Calculated properties

At the PBE0 level, Ga on Zn's site next to Zn on Ga's site in InGaZnO4 (space group P2/m) (an ordered alloy) shows a donor level (0/+) above Ev of 0.58 eV. According to hybrid DFT (HSE06), a random alloy of MgAl0.5Rh1.5O4 (space group Fd-3m) has a calculated band-gap energy (incl. SOC) of 3.39 eV. According to hybrid DFT (HSE06), GeSi₂As₃ (space group C2/m) has a calculated bandgap energy of 1.4 eV. At the HSE06+SOC level, AlAs₀.₀₆₂₅P₀.₉₃₇₅/GaP on a (110) Al₀.₈₁₂₅Ga₀.₁₈₇₅P substrate shows a conduction band lineup (GaP measured from AlAs₀.₀₆₂₅P₀.₉₃₇₅) of 0.578 eV, a valence band lineup (AlAs₀.₀₆₂₅P₀.₉₃₇₅ measured from GaP) of -0.545 eV, a calculated Eg(AlAs₀.₀₆₂₅P₀.₉₃₇₅) of 2.173 eV and a calculated Eg(GaP) of 2.205 eV. According to r2SCAN with HSE06 band edges, a Mg-site vacancy (V(Mg)) in ordered Mg₀.₈Hg₀.₂S (space group R3m) (lattice site 3a (0 0 0), growth environment most favourable for its incorporation) has a ΔEf(q = +2) with the Fermi energy at the VBM of 1.03 eV, a ΔEf(q = +1) with the Fermi energy at the VBM of 1.99 eV, a ΔEf(q = 0) with the Fermi energy at the VBM of 2.40 eV, a ΔEf(q = -1) with the Fermi energy at the VBM of 2.87 eV and a ΔEf(q = -2) with the Fermi energy at the VBM of 4.04 eV. At the DFT (r2SCAN) level, EuMg2H6 (space group P4/mmm) shows a K0 of 45 GPa. At the CAM-B3LYP level, Al₃NPAs (space group P3m1) (+1% uniaxial deformation along [11̄00]) shows a mean atomic volume of 18 Å³/atom. Experimentally, EuTiO3 (Pm-3m) has a = 3.908 Å (295 K, laboratory powder XRD). According to revPBE+D3, cubic perovskite europium titanate has a cell parameter a of 3.900 angstrom. At the r2SCAN+rVV10 level, the (111) surface of YSF (space group P213) shows a surface energy per unit area of 0.9 J m⁻². At the r2SCAN+rVV10 level, Mn₂Zr₃Se₈ (space group C2/m) (remark: without LO-TO splitting) shows an ω_max(Γ) of 250 cm⁻¹. At the DFT (r2SCAN) level, Rb₂ScAgCl₆ (space group Fm3̄m) shows a mean atomic volume of 28 Å³/atom. At the r2SCAN+U level, CrZrSnO₆ (space group P4₂nm) (calculated at 600 K) shows a κL along a of 4.7 W/mK, a lattice thermal conductivity along the b axis of 4.7 W/mK and a κ_lat (c axis) of 3.9 W/mK. According to hybrid DFT (HSE06), K₅AgO₂Te (space group P4/mmm) has a calculated bandgap energy of 2.6 eV. In experiments on Sb2Se3 (orthorhombic, Pnma), the density is 5.81 g/cm³ (298 K). At the rev-vdW-DF2 level, rhombohedral antimony selenide shows a crystallographic density Dx of 5.87 g/cm³, an E_hull (compound itself excluded from the hull) of -42 meV/atom and a D(EF) of 0.00 per eV per atom. According to DFT (r2SCAN), Sr₄Cu₃Au (space group Pmm2) has a shear modulus of 16.9 GPa, a modulus of elasticity of 43.2 GPa, a Poisson's ratio (μ) of 0.28, a crystallographic density Dx of 5.37 g/cm³, a B of 31.8 GPa and a universal anisotropy index A^U of 0.41. According to r2SCAN+U, huanghoite-(Ce) (BaCe(CO₃)₂F) has a pressure coefficient of the band gap dE_g/dP of -4.4 meV/GPa, a calculated V(dE_g/dV) of 0.33 eV, a calculated V(∂Eg^dir/∂V) of 0.30 eV, a log-log slope of magnetic moment versus volume of 0.02 and a B of 75.0 GPa. At the r2SCAN+rVV10 level, Sb₈Se₉ (space group R3̄m) shows a real part of the dielectric function at 633 nm of 22 and an imaginary permittivity ε″ at 633 nm of 31. According to r2SCAN+rVV10, amorphous Al49Si38B13 oxide (remark: a learned potential made the glass) has a dens. of 2.602 g/cm³, a modulus of elasticity of 86.964 GPa, an average cation coordination number of 4.068, an average bond length d_avg of 1.690 angstrom and a formation energy E_f of -2.987 eV atom⁻¹. At the SevenNet-l3i5 (machine-learned potential) level, CoPdMnNi (space group R3m) (superlattice with a 1 + 1 repeat) shows a formation energy per atom of 0.1 eV atom⁻¹. At the hybrid DFT (HSE06) level, CdBe4Te5 (space group I-4m2) shows an electronic part of the relative permittivity (εel) of 6.94, a refractive index (RI) of 2.63, a birefringence of 0.037, a sub-bandgap reflectance of 0.202 and an electronic polarizability αe of 39.0 Å³ per formula unit. At the r2SCAN+rVV10 level, KNdTe₄ (space group P4/nbm) shows an electron effective mass mn* (density of states) of 2.5 m₀, a conduction-band effective DOS at 300 K of 9.7e+19 per cm³, a ΔE to next CB of 0.20 eV, an effective mass of holes of 0.39 m₀, a hole DOS effective mass of 0.78 m₀ and a NV (300 K) of 1.7e+19 per cm³. At the r2SCAN+rVV10 level, Ba2YInS5 (space group Cmc21) (remark: without LO-TO splitting) shows an ω_max(Γ) of 357 cm⁻¹. At the r2SCAN+rVV10 level, amorphous Zr75Al15Ta10 oxide (remark: a learned potential made the glass) shows a dens. of 5.530 g/cm³, a modulus of elasticity of 137.565 GPa, an average cation coordination number of 6.201, an average bond length d_avg of 2.088 angstrom and a formation energy E_f of -3.521 eV atom⁻¹. According to r2SCAN+rVV10, Na₂Ca₃CeSe₆ (space group C2/m) has a convex hull distance ΔE_hull of 11 meV/atom, an atomization energy per atom of 4.44 eV atom⁻¹ and a crystallographic density Dx of 4.21 g/cm³. According to r2SCAN+rVV10, Pm-3m YPd3(100) on P21/m HfSe3(001) (remark: this method failed a lab check: work of separation) has a work of separation of 1.69 J m⁻². At the hybrid DFT (HSE06) level, CsHgSbCl₆ (space group P312) shows a calculated direct band gap of 3.69 eV, a calculated band-gap energy (incl. SOC) of 3.47 eV and a calculated min. direct gap (incl. SOC) of 3.68 eV. According to r2SCAN+rVV10 with HSE06 band edges, tetragonal GeO₂ (101) on a cubic Na₂Te (111) substrate has a valence band lineup (GeO₂ measured from Na₂Te) of -2.46 eV and a conduction band lineup (GeO₂ measured from Na₂Te) of -1.43 eV. According to DFT (r2SCAN), BaCaMo2O8 (space group I-4) has a ⟨ε∞⟩ of 3.543, an isotropically averaged refractive index n(λ → ∞) of 1.882 and a Δn (ne − no) of -0.006. According to DFT (r2SCAN), ZrAsTe (space group Immm) has an interband ε2 at 3 eV of 16 and an interband ε2 at 5 eV of 11. At the r2SCAN+rVV10 level, C₇H₁₂O₄ (space group P1̄) shows a me* (13° from [110]) of 8.8 m₀, a me* (15° from [11̄0]) of 10 m₀ and an electron effective mass along a direction 9° from the reciprocal axis c* of 49 m₀. According to r2SCAN+rVV10, RbLiNpSe₃ (space group Cmcm) has a principal component of the electric field gradient at the rubidium site of 1.62 ×10²¹ V/m², an electric field gradient asymmetry η at the rubidium nucleus of 0.05, a modulus of the rubidium nuclear quadrupole coupling e²Qq/h of 5.24 MHz, a frequency of the uppermost Rb NQR line of 2.62 MHz, a principal component of the electric field gradient at the lithium site of -0.045 ×10²¹ V/m² and an electric field gradient asymmetry η at the lithium nucleus of 0.96. According to DFT (r2SCAN), BiGaO₃ (space group Pcca) (calculated at 300 K) has a frequency at 50% cumulative lattice thermal conductivity of 47 cm⁻¹ and a frequency at 90% cumulative lattice thermal conductivity of 255 cm⁻¹.